DFT results

CaScTcH₆ (space group No. 216)
functional: r²SCAN, harmonic
r2SCAN frequency of the lowest optical mode at Γ (negative values denote imaginary frequencies): 135 cm⁻¹
largest vibrational wavenumber at the Brillouin-zone centre (r2SCAN, LO shift omitted): 1823 cm⁻¹
lowest cell-doubling phonon frequency (r2SCAN, negative if imaginary): 91 cm⁻¹
max. imag. phonon freq. (r2SCAN, listed as negative, 0 if none): 0 cm⁻¹
r²SCAN maximum phonon frequency ω_max: 1824 cm⁻¹
r²SCAN mean phonon frequency: 738 cm⁻¹

TlAgPbTe2 (space group R-3m)
functional: r²SCAN+rVV10, harmonic
r2SCAN frequency of the lowest optical mode at Γ (negative values denote imaginary frequencies): 15 cm⁻¹
largest vibrational wavenumber at the Brillouin-zone centre (r2SCAN, LO shift omitted): 136 cm⁻¹
lowest cell-doubling phonon frequency (r2SCAN, negative if imaginary): -2 cm⁻¹
r²SCAN maximum phonon frequency ω_max: 138 cm⁻¹

nickel hydroxide (space group No. 8)
functional: harmonic phonons (r²SCAN, with PBEsol+U's Born charges)
r2SCAN frequency of the lowest optical mode at Γ (negative values denote imaginary frequencies): 156 cm⁻¹
largest vibrational wavenumber at the Brillouin-zone centre (r2SCAN, LO shift omitted): 3757 cm⁻¹
lowest cell-doubling phonon frequency (r2SCAN, negative if imaginary): 61 cm⁻¹
max. imag. phonon freq. (r2SCAN, listed as negative, 0 if none): 0 cm⁻¹
r²SCAN maximum phonon frequency ω_max: 3766 cm⁻¹
r²SCAN mean phonon frequency: 900 cm⁻¹
measured: Ni(OH)2 (P-3m1): highest zone-centre phonon 3634 cm⁻¹ (powder, FTIR spectroscopy)

NaLi3(SO4)2 (space group P-3)
functional: r²SCAN, harmonic
r2SCAN frequency of the lowest optical mode at Γ (negative values denote imaginary frequencies): 66 cm⁻¹
largest vibrational wavenumber at the Brillouin-zone centre (r2SCAN, LO shift omitted): 1204 cm⁻¹
lowest cell-doubling phonon frequency (r2SCAN, negative if imaginary): 39 cm⁻¹
max. imag. phonon freq. (r2SCAN, listed as negative, 0 if none): 0 cm⁻¹
r²SCAN maximum phonon frequency ω_max: 1270 cm⁻¹
r²SCAN mean phonon frequency: 473 cm⁻¹

RbScF₄ (space group No. 63)
functional: r²SCAN+rVV10, harmonic
r2SCAN frequency of the lowest optical mode at Γ (negative values denote imaginary frequencies): 72 cm⁻¹
largest vibrational wavenumber at the Brillouin-zone centre (r2SCAN, LO shift omitted): 556 cm⁻¹
lowest cell-doubling phonon frequency (r2SCAN, negative if imaginary): -37 cm⁻¹
max. imag. phonon freq. (r2SCAN, listed as negative, 0 if none): -37 cm⁻¹
r²SCAN maximum phonon frequency ω_max: 635 cm⁻¹

NaSrBrCl2 (space group P63mc)
functional: r²SCAN, harmonic
r2SCAN frequency of the lowest optical mode at Γ (negative values denote imaginary frequencies): 32 cm⁻¹
largest vibrational wavenumber at the Brillouin-zone centre (r2SCAN, LO shift omitted): 247 cm⁻¹
lowest cell-doubling phonon frequency (r2SCAN, negative if imaginary): 20 cm⁻¹
r²SCAN maximum phonon frequency ω_max: 248 cm⁻¹

Ta₃NTe₃ (space group No. 176), element: Te
functional: r²SCAN, harmonic
r2SCAN frequency of the lowest optical mode at Γ (negative values denote imaginary frequencies): 58 cm⁻¹
largest vibrational wavenumber at the Brillouin-zone centre (r2SCAN, LO shift omitted): 359 cm⁻¹
lowest cell-doubling phonon frequency (r2SCAN, negative if imaginary): 32 cm⁻¹
max. imag. phonon freq. (r2SCAN, listed as negative, 0 if none): 0 cm⁻¹
r²SCAN maximum phonon frequency ω_max: 373 cm⁻¹
r²SCAN mean phonon frequency: 160 cm⁻¹

CsCdP (space group No. 194)
functional: r²SCAN, harmonic
r2SCAN frequency of the lowest optical mode at Γ (negative values denote imaginary frequencies): 42 cm⁻¹
largest vibrational wavenumber at the Brillouin-zone centre (r2SCAN, LO shift omitted): 262 cm⁻¹
lowest cell-doubling phonon frequency (r2SCAN, negative if imaginary): 24 cm⁻¹
max. imag. phonon freq. (r2SCAN, listed as negative, 0 if none): 0 cm⁻¹
r2SCAN phonon cutoff frequency ω_max: 317 cm⁻¹
r²SCAN mean phonon frequency: 121 cm⁻¹

Ce₂BiN₂ (space group No. 139), element: Bi
functional: r²SCAN, harmonic
r2SCAN frequency of the lowest optical mode at Γ (negative values denote imaginary frequencies): 54 cm⁻¹
largest vibrational wavenumber at the Brillouin-zone centre (r2SCAN, LO shift omitted): 503 cm⁻¹
lowest cell-doubling phonon frequency (r2SCAN, negative if imaginary): 31 cm⁻¹
max. imag. phonon freq. (r2SCAN, listed as negative, 0 if none): -26 cm⁻¹
r²SCAN maximum phonon frequency ω_max: 625 cm⁻¹